Calculated properties

r2SCAN with HSE06 band edges run on rutile SnO2 (space group P42/mnm, #136), Co interstitial (Co(i)), in the growth environment that most promotes this defect (remark: further charges may be stable) finished: defect formation energy at mid-gap = -0.30 eV
HSE06 with spin–orbit coupling run on Al0.9375Ga0.0625As0.5P0.5/GaAs on GaAs(001) finished: conduction-band offset (GaAs minus Al0.9375Ga0.0625As0.5P0.5) = 0.096 eV, valence-band offset (Al0.9375Ga0.0625As0.5P0.5 minus GaAs) = -0.710 eV, theoretical bandgap of Al0.9375Ga0.0625As0.5P0.5 = 1.918 eV, theoretical bandgap of GaAs = 1.304 eV
r2SCAN+U run on Mn2Sb2O7 (space group Fd-3m, #227) finished: energy above the convex hull = 33 meV per atom, mass density = 5.89 g/cm³, ΔEf with SOC = -1.795 eV per atom
r2SCAN+rVV10 run on SiSe2 (space group I-42d, #122), evaluated at temperature T = 600 K finished: median mean free path Λ of thermal energy carriers = 16 nm, median group speed of heat-conducting phonon modes = 1.8 km s⁻¹, median τ of heat-carrying phonons = 8.3 ps
r2SCAN+rVV10 run on RbAgZrSeS2 (space group P21/m, #11) finished: me*[010] = 0.43 m₀, effective electron mass at 4° to the a* axis = 1.5 m₀, effective mass of electrons at an angle of 4° to the crystallographic c axis = 4.1 m₀
r2SCAN+rVV10 run on Tb6RhBr10 (space group P-1, #2) finished: C11 = 49.1 GPa, C12 = 11.1 GPa, C13 = 9.0 GPa, C22 = 47.9 GPa, C23 = 15.5 GPa, C33 = 41.7 GPa
r2SCAN+U run on Sr2MgNpO6 (space group P21/c) finished: minimum neptunium–oxygen bond distance d_min = 2.06 Å, minimum magnesium–oxygen bond distance d_min = 2.10 Å, minimum strontium–oxygen bond distance d_min = 2.53 Å
TM run on Rb2Ga2PbSn (space group P4mm, #99) finished: theoretical Eg = 0.0 eV
DFT-r2SCAN run on NaAuO (space group I4/mmm, #139) finished: average Bader charge of Na = 0.87 e, average Bader charge of Au = 0.23 e, average Bader charge of O = -1.10 e
WC run on K3Na3H4F2 (space group Cm, #8) (remark: doubtful: it includes the strain energy of another functional's geometry) finished: enthalpy of mixing ΔH_mix from the P-3m1 end members K3H2F and Na3H2F = 40.95 meV per atom
DFT-HSE06 run on NiAs-type TiS finished: cell volume per atom = 14 Å³/atom [measured: volume 15.18 Å³/atom (diffraction)]
DFT-r2SCAN run on Ca2Ir3In5 (space group Cmc21) finished: N(EF) = 0.44 per eV per atom
DFT-r2SCAN run on CaAu2Si2 (space group P4/nmm, #129) finished: reflectance at 450 nm = 44 %, reflectance at 550 nm = 46 %, reflectance at 633 nm = 59 %, reflectance at 650 nm = 60 %
DD-RSH-CAM run on wurtz-stannite Cu2CdSiS4, Cu-site vacancy (V(Cu)) finished: trap level Et − Ev (0/−1) = 0.13 eV, trap depth Ec − Et (0/−1) = 2.87 eV
DFT-PBEsol run on (10-10) Sc3NiGa3Ge2 surface (space group P-62m, #189), slab thickness = 5.7 Å finished: surface formation energy = 1.2 J m-2
DFT-r2SCAN run on ScSnTaO6 (space group P42nm, #102) finished: static relative permittivity = 22